With r²SCAN, we obtain for Nb2Si6W (C222) (in the unit cell of V2WSi6) (remark: without LO-TO splitting) a top optical phonon of 481 cm⁻¹. With HSE06, we obtain for α-AgGaO2 (R-3m) (remark: without LO-TO splitting) a top optical phonon of 675 cm⁻¹. When AgGaO2 (R-3m) is measured, the highest zone-centre phonon is 674 cm⁻¹ (3-layer polytype, powder, Raman).